Calculated properties

## As1 Hf1 in P4/nmm
PET-MAD-S 1.6 (machine-learned potential) results
remark: without LO-TO splitting
top optical phonon: 229 cm-1

## tetragonal BaMoO₄
revPBE+D3 results
remark: without LO-TO splitting
top optical phonon: 880 cm-1
measured: highest zone-centre phonon 892 cm⁻¹ (spontaneous Raman)

## Cd1 O6 Te1 Ti1 in P312
r2SCAN+D3(BJ) results
remark: without LO-TO splitting
top optical phonon: 698 cm-1

## Na3Cd2SbO6 in C2/m
r²SCAN results
remark: without LO-TO splitting
top optical phonon: 583 cm-1

## Ge1 Si9 Sn2 in P3m1
SevenNet-l3i5 (machine-learned potential) results
remark: without LO-TO splitting
top optical phonon: 428 cm-1

## Pt7 Sn1 in Fm-3m
HSE06 results
remark: without LO-TO splitting
top optical phonon: 190 cm-1

## Cu5 Ni1 Ru2 in P3m1
PET-OMat-S (machine-learned potential) results
remark: without LO-TO splitting
top optical phonon: 269 cm-1

## Br2 Ge1 I1 in C2/m, under an applied pressure of 8 GPa
PET-OMat-S+D3(BJ) (machine-learned potential) results
remark: without LO-TO splitting
top optical phonon: 328 cm-1